Computed values

LiDyO2 (#62) by hybrid DFT (HSE06) → ε_∞ 3.40, refr. index 1.84, birefringence 0.100, electronic zero-frequency reflectivity R(0) 0.088, electronic polarizability α_e 5.25 Å³ per formula unit
Ta5Fe4Ru (P4/mmm) by DFT (r2SCAN) → L* value 78, CIELAB a* (+ red, − green) -1, b* value 1, CIELAB chroma C* 2
(001) ErBi2O4Cl surface (#123), top layer half a layer of Cl, then Bi by DFT (r2SCAN) (remark: 4f levels left out) → average surface stress (f_xx + f_yy)/2 (positive in tension) 0.1 N/m
Ca12Rh5 (#87) by DFT (r2SCAN) → abs. cross section per particle volume (small sphere in water, 400–700 nm) 25 μm²/μm³, abs. cross section per particle volume (small sphere in water, 700–1350 nm) 6.1 μm²/μm³
CuSc5Te8 (#216), T = 300 K by r²SCAN+rVV10 → median phonon MFP for thermal transport 65 nm, median velocity of the phonons responsible for heat conduction 1.7 km/s, median relaxation time of heat-carrying phonons 30 ps
CaAg2Sn (#59) by DFT (r2SCAN) → bulk modulus B_0 39 GPa
Nb2NiS4 (#58) by DFT (r2SCAN) → density of states at the Fermi level 0.035 per eV per atom
Nb3RuIr2 (Cmmm) by DFT (r2SCAN) → abs. cross section per particle volume (small sphere in water, 400–700 nm) 7.7 μm²/μm³, abs. cross section per particle volume (small sphere in water, 700–1350 nm) 6.2 μm²/μm³
CuV8O20 (#38) by DFT (r2SCAN) → formation energy ΔE_cp relative to the most competing phases 18 meV atom⁻¹, electronic DOS g(E_F) 0.17 per eV per atom
rutile NiF2 by rev-vdW-DF2 → isotropic shear modulus 37.8 GPa, polycrystalline elastic modulus E 102 GPa, isotropic Poisson's ratio 0.353, elastic constant C11 133 GPa, elastic constant C12 111 GPa, elastic constant C13 89.5 GPa; vs experimental value: shear modulus 45.9 GPa, Poisson's ratio 0.331 (rutile, 300 K, Hill average from single-crystal elastic constants, ultrasonic pulse), C11 145 GPa (300 K, ultrasonic pulse superposition), C12 110.4 GPa (300 K, ultrasonic pulse superposition), C13 90.9 GPa (300 K, ultrasonic pulse superposition)
Nd4Zr3O12 (P-1) by hybrid DFT (HSE06) (remark: 4f levels left out) → calculated direct band gap 5.74 eV
ZnAuF5 (P-1) by DFT (r2SCAN) → bulk modulus B_0 39 GPa
Ho2Cu2In (#127) by DFT (r2SCAN) → Ho c-axis RMS displacement at 298 K 0.088 Å, u_rms of Ho perpendicular to c at 298 K 0.094 Å, Cu c-axis RMS displacement at 298 K 0.112 Å, u_rms of Cu perpendicular to c at 298 K 0.096 Å, In c-axis RMS displacement at 298 K 0.126 Å, u_rms of In perpendicular to c at 298 K 0.090 Å
Sr2Y4Cu2Fe2O13 (#15) by r²SCAN+U → Fe–O nearest-neighbor distance 1.85 Å, Cu–O nearest-neighbor distance 1.96 Å, Y–O nearest-neighbor distance 2.24 Å, Sr–O nearest-neighbor distance 2.65 Å
MoCoZn2 (#99) by DFT (r2SCAN) → partial DOS of Mo 4d states at E_F per eV and Mo atom 0.52, partial DOS of Co 3d states at E_F per eV and Co atom 0.37, partial DOS of Zn 3d states at E_F per eV and Zn atom 0.008
Ba4IrCuZn2 (#187) by r²SCAN+rVV10 → Fermi-level density of states g(E_F) in the presence of SOC 0.61 per eV per atom
PdAg5 (#10) by hybrid DFT (HSE06) → calculated band-gap energy 0.00 eV
Ag2MgGeO4 (#82), Li_Mg, at the chemical potentials of the host's decomposition phases by r²SCAN with HSE06 band edges (remark: further charges may be stable) → defect formation energy at mid-gap 0.66 eV
Ca4Ga2N (I41/amd) by DFT (r2SCAN) → mean Ca Bader volume 15.1 Å^3, mean Ga Bader volume 40.4 Å^3, mean N Bader volume 19.5 Å^3
orthorhombic perovskite NaFeF3 by r²SCAN+U (remark: without LO-TO splitting) → ω_max(Γ) 494 cm^-1
Pd5Si2F2 (#2) by DFT (r2SCAN) → mass per unit volume 7.99 g/cm³, formation energy ΔE_cp relative to the most competing phases 64 meV atom⁻¹, atomisation energy per atom 4.79 eV atom⁻¹, electronic DOS g(E_F) 0.27 per eV per atom
Ti2Mn2RhIrGa2 (#115) by DFT (r2SCAN) → net magnetic moment μ 0.00 μ_B/atom
MoTeS (#160) by r²SCAN+rVV10 → electric field gradient V_zz at Mo -5.87 ×10²¹ V/m², η_Q(Mo) 0.00, Mo quadrupolar coupling magnitude 3.12 MHz, highest-frequency Mo NQR line 0.936 MHz, electric field gradient V_zz at Te -22.9 ×10²¹ V/m², η_Q(Te) 0.00
Mg8IrAg2 (#12) by DFT (r2SCAN) → Fermi-level density of states g(E_F) in the presence of SOC 0.34 per eV per atom
Ba3Sn2P4 (#14) by r²SCAN+rVV10 → m_e* 0.42 m0
Fe4Al3 (#139) by PET-OMat-S (machine-learned potential) (remark: without LO-TO splitting) → ω_max(Γ) 368 cm^-1
RbAuHfTe3 (P21/m) by r²SCAN+rVV10 → electric field gradient V_zz at Rb -2.09 ×10²¹ V/m², η_Q(Rb) 0.28, Rb quadrupolar coupling magnitude 6.75 MHz, highest-frequency Rb NQR line 3.42 MHz, electric field gradient V_zz at Hf -11.6 ×10²¹ V/m²
Na3ReO5 (#152) by DFT (r2SCAN) (remark: signs depend on the cell's orientation) → nonlinear optical coefficient d11 0.48 pm/V
Zn2InSbN4 (#31) by hybrid DFT (HSE06) → calculated direct band gap 1.38 eV, calculated E_g^SOC 1.38 eV
Li2YbGeO2S2 (C2) by DFT (r2SCAN) → Ge quadrupolar coupling magnitude 17.5 MHz, highest-frequency Ge NQR line 2.84 MHz, electric field gradient V_zz at O 8.36 ×10²¹ V/m², η_Q(O) 0.09, O quadrupolar coupling magnitude 5.17 MHz, highest-frequency O NQR line 1.55 MHz
NaTa3O8 (#72), H_i by hybrid DFT (HSE06) → donor level (+/0) above E_v 4.22 eV, donor level (+/0) below E_c 0.01 eV
SrSn3S4 (#6) by r²SCAN and r²SCAN+rVV10 (remark: signs depend on the cell's orientation) → r42 -2.21 pm/V, r21 -1.52 pm/V, r51 1.14 pm/V, r13 -0.11 pm/V